MnF4 in I41md / r2SCAN+U / ab-plane effective electron mass: 3.6 m_0 / effective mass of electrons along the crystallographic c axis: 16 m_0
Fm-3m Rh(100) on I-4 Hg2GeSe4(001) / r2SCAN+rVV10 / shortest distance across the interface: 2.35 Å / interface dipole potential: 0.87 eV
cubic Ca<sub>2</sub>ScBiO<sub>6</sub> in Fm-3m, #225 / AK13 / calculated minimum direct band gap: 3.047 eV
tetragonal Rb<sub>4</sub>NpF<sub>10</sub> in I4/m, #87 / HSE / calculated smallest direct band-gap energy E<sub>g</sub>,dir: 1.15 eV
tetragonal Zr<sub>2</sub>MoGe<sub>2</sub> in P4/mbm, #127, (100) biaxial strain, ε = +2% / MACE-MPA-0 (machine-learned potential) / mean atomic volume: 18.2 Å^3/atom
orthorhombic Pd<sub>8</sub>InGe<sub>2</sub> in Immm, #71 / r²SCAN / formation energy per atom: -0.46 eV per atom
tetragonal PdPtZn<sub>2</sub> in I4/mmm, #139 / r²SCAN / compression modulus: 179 GPa
orthorhombic Hf<sub>4</sub>GaSi<sub>3</sub> in Pmm2, #25 / r²SCAN / interband imaginary permittivity ε″ at 0.5 eV: 46 / interband imaginary permittivity ε″ at 0.75 eV: 37 / interband imaginary permittivity ε″ at 1 eV: 31 / interband imaginary permittivity ε″ at 1.25 eV: 27 / interband imaginary permittivity ε″ at 1.5 eV: 22 / interband imaginary permittivity ε″ at 2 eV: 19
cubic MnIrCoGe in F-43m, #216 / HSE / minimum optical phonon frequency ω<sub>min</sub> at the Γ point (imaginary modes negative): 173.6 cm⁻¹
monoclinic Y<sub>3</sub>Pd<sub>7</sub>Si<sub>4</sub> in C2/m, #12 / r²SCAN / unscreened intraband plasma energy: 2.80 eV / lowest unscreened intraband plasma energy over electric-field directions: 2.31 eV / lowest plasmon energy: 15.68 eV / localized surface plasmon resonance quality factor −ε<sub>1</sub>/ε<sub>2</sub> at 633 nm: 0.04 / fraction of incident sunlight absorbed by an opaque specimen: 44 % / VLT (10 nm film): 28 %
InGaSbAs in Pmm2 / GGA-PBEsol / mean atomic volume: 28.4 Å^3/atom
monoclinic NiPt<sub>3</sub>Te<sub>8</sub> in C2/m, #12 / r2SCAN+rVV10 / magnetic polarization J: 0.029 T / DOS spin polarization at E<sub>F</sub>: 29 %
monoclinic La<sub>3</sub>Ga<sub>4</sub>Al<sub>2</sub> in C2/m, #12 / r²SCAN / interband imaginary permittivity ε″ at 0.5 eV: 12 / interband imaginary permittivity ε″ at 0.75 eV: 12 / interband imaginary permittivity ε″ at 1 eV: 14 / interband imaginary permittivity ε″ at 1.25 eV: 18 / interband imaginary permittivity ε″ at 1.5 eV: 24 / interband imaginary permittivity ε″ at 2 eV: 15
MnFeCoGe in F-43m / HSE / calculated bandgap energy: 0.00 eV; vs experiment: band gap = 0 eV (metallic, no gap)
tetragonal HfAu<sub>4</sub> in I4/m, #87 / r²SCAN / compression modulus: 163 GPa
cubic KY<sub>3</sub>F<sub>10</sub> in Fm-3m, #225 / r²SCAN / magnetic moment per atom: 0.00 Bohr magnetons per atom
InTa7O19 in P-6c2 / r²SCAN / highest phonon frequency ω<sub>max</sub>: 996 cm⁻¹ / ⟨ω<sub>ph</sub>⟩: 372 cm⁻¹ / θ<sub>D</sub> (from mean phonon frequency): 714 K / max. phononic bandgap width: 53 cm⁻¹ / ZPVE: 69.2 meV/atom / specific heat at constant volume at 298 K: 0.300 J/(g K)
Zr2WMo3 in R-3m / EAM (force field) / minimum optical phonon frequency ω<sub>min</sub> at the Γ point (imaginary modes negative): 107.1 cm⁻¹
orthorhombic Zn<sub>4</sub>SSe<sub>2</sub>Te in Amm2, #38, neutral Te<sub>Zn</sub> defect (next to 2 S and 2 Se), 32-atom supercell / LDA (remark: doubtful: the moment doesn't fit the electron count, so bands are partly filled on this k-mesh) / total magnetic moment per cell: 0.656 μB / largest single-site spin moment (m<sub>max</sub>): 0.188 μB
hexagonal Zn<sub>2</sub>Cr<sub>3</sub>O<sub>8</sub> in P6<sub>3</sub>mc, #186 / r2SCAN+U / root-mean-square displacement of Zn along one axis at 0 K: 0.041 Å / root-mean-square displacement of Cr along one axis at 0 K: 0.037 Å / root-mean-square displacement of O along one axis at 0 K: 0.052 Å
Sc3Ir6Al2Ga19 in P1, middle pair / r2SCAN+SOC (remark: doubtful: it includes the strain energy of another functional's geometry) / defect–defect interaction energy (negative if attractive): -0.297 eV
tetragonal Ti<sub>10</sub>NiSb<sub>5</sub> in I422, #97 / r²SCAN / Bader volume averaged over Ti sites: 12.6 Å3 / Bader volume averaged over Ni sites: 18.7 Å3 / Bader volume averaged over Sb sites: 27.8 Å3
InZrSbO6 in P321 / r2SCAN+rVV10 / crystallographic density D<sub>x</sub>: 6.33 g cm⁻³ / cohesive energy (E<sub>coh</sub>): 5.60 eV per atom
Cu2MgO4 in Fd-3m / r²SCAN / spin splitting between the valence band edges: 0.60 eV / fully spin-polarised energy range at the bottom of the conduction band: 4.08 eV
cubic Y<sub>11</sub>Mn<sub>12</sub>C<sub>18</sub> in I-43m, #217 / r²SCAN / magnetic polarization J: 0.067 T / DOS spin polarization at E<sub>F</sub>: -78 %
monoclinic In<sub>4</sub>Sn<sub>3</sub>Bi<sub>2</sub> in C2/m, #12 / r2SCAN+rVV10 / mean atoms-in-molecules (AIM) charge on In: 0.15 e / mean atoms-in-molecules (AIM) charge on Sn: -0.08 e / mean atoms-in-molecules (AIM) charge on Bi: -0.17 e
La2Pd3As in Fmmm / r²SCAN / 4s-projected electron count per As site in the occupied bands: 1.5 / mean energy of the filled arsenic 4s states measured from the Fermi level: -11.24 eV / 4p-projected electron count per As site in the occupied bands: 3.7 / mean energy of the filled arsenic 4p states measured from the Fermi level: -3.12 eV
HfZrMnSi2 in C2/m / r²SCAN / Fermi-level DOS including spin-orbit effects: 0.45 per eV per atom / cohesion energy calculated with SO coupling: 5.61 eV per atom
monoclinic CaCu<sub>3</sub>Mn<sub>2</sub>Ru<sub>2</sub>O<sub>12</sub> in C2/m, #12 / r²SCAN / width of the hyperbolic energy window: 0.00 eV / C* value in CIELAB colour space: 2 / L*: 62 / a* (redness/greenness): 2 / b*: -1 / smallest eigenvalue of the plasma frequency tensor: 1.26 eV
monoclinic Cu<sub>2</sub>CdGeTeS<sub>3</sub> in Cm, #8 / r²SCAN / Fröhlich coupling constant α<sub>h</sub>: 0.45 / electron Fröhlich coupling constant: 0.19
monoclinic Cs<sub>5</sub>Ag<sub>5</sub>ZnAs<sub>4</sub> in P2<sub>1</sub>/m, #11 / r2SCAN+rVV10 / crystallographic density D<sub>x</sub>: 5.05 g cm⁻³ / formation energy with respect to competing phases: 37 meV/atom / cohesive energy (E<sub>coh</sub>): 2.64 eV per atom
Mg2Zn3S4Se in I-4m2 / GGA-PBEsol / calculated minimum direct band gap: 2.297 eV